First-principles data

- platinum gallium germanide PtGaGe (#216): HSE volume 17.7 Å³ per atom
- HfTiWAl2Ga (P2/m), 2 + 2 superlattice: HSE volume 16.7 Å³ per atom
- BaLa<sub>2</sub>YRu intermetallic (#123): r²SCAN volume 36.4 Å³ per atom
- zirconium tantalum selenide Zr<sub>3</sub>TaSe<sub>8</sub> (#12): GFN1-xTB (tight binding) (remark: doubtful: it relaxed to a cell whose proportions differ from the given one's by over 8%) volume 22.9 Å³ per atom
- tantalum germanide Ta<sub>5</sub>Ge<sub>3</sub> (#140): vdW-DF-cx volume 16.3 Å³ per atom
- antiperovskite Co<sub>3</sub>ZnN: r²SCAN volume 10.3 Å³ per atom
- cadmium indium tin phosphide CdIn<sub>2</sub>SnP<sub>4</sub> (#121): r2SCAN+rVV10 volume 25.4 Å³ per atom
- TiSn<sub>2</sub>S<sub>3</sub>Se<sub>3</sub> (#146), -1% axial strain in the [11-20] direction: r2SCAN+D3(BJ) volume 23.6 Å³ per atom
- La<sub>3</sub>Ni<sub>6</sub>Ga<sub>2</sub> intermetallic (#229): r²SCAN volume 17.0 Å³ per atom
- Ni<sub>3</sub>Pt<sub>2</sub>Cu<sub>2</sub> intermetallic (#12): r²SCAN volume 12.3 Å³ per atom
- Sn4CGe3 (Amm2): r²SCAN volume 25.8 Å³ per atom
- lanthanum yttrium silver oxide LaY<sub>3</sub>Ag<sub>4</sub>O<sub>4</sub> (#107): SevenNet-l3i5 (machine-learned potential) volume 20.1 Å³ per atom
- BaAu<sub>6</sub>Sn<sub>2</sub> intermetallic (#123): r²SCAN volume 22.7 Å³ per atom
- C<sub>12</sub>H<sub>8</sub>N<sub>2</sub>O<sub>6</sub>S (#4): r2SCAN+rVV10 volume 10.3 Å³ per atom
- indium sodium titanium oxide In<sub>3</sub>Na<sub>2</sub>TiO<sub>6</sub> (#12): r²SCAN volume 15.1 Å³ per atom
- TaAg<sub>2</sub>Al<sub>5</sub> intermetallic (#139): GGA-PBEsol volume 16.1 Å³ per atom
- lanthanum palladium copper antimonide La<sub>2</sub>Pd<sub>4</sub>CuSb<sub>3</sub> (#115): r²SCAN volume 21.7 Å³ per atom
- Sr<sub>3</sub>Pd<sub>3</sub>Ga<sub>2</sub>Sn intermetallic (#8): r²SCAN volume 23.4 Å³ per atom
- B<sub>4</sub>NP<sub>2</sub>As (#8): HSE volume 10.4 Å³ per atom
- yttrium indium iodide YInI<sub>4</sub> (#12): r2SCAN+rVV10 volume 42.4 Å³ per atom
- In4AsPSb2 (I-4), +2% uniaxial strain along [001]: SOGGA volume 30.3 Å³ per atom
- Ir<sub>2</sub>In<sub>3</sub> intermetallic (#164): GGA-PBEsol volume 19.2 Å³ per atom
- iridium boride IrB (#216): r²SCAN volume 12.9 Å³ per atom
- tetragonal Cd<sub>3</sub>P<sub>2</sub>: r²SCAN volume 23.8 Å³ per atom; vs measured: Cd3P2 (Pn-3m): volume = 22.25 Å³/atom (diffraction)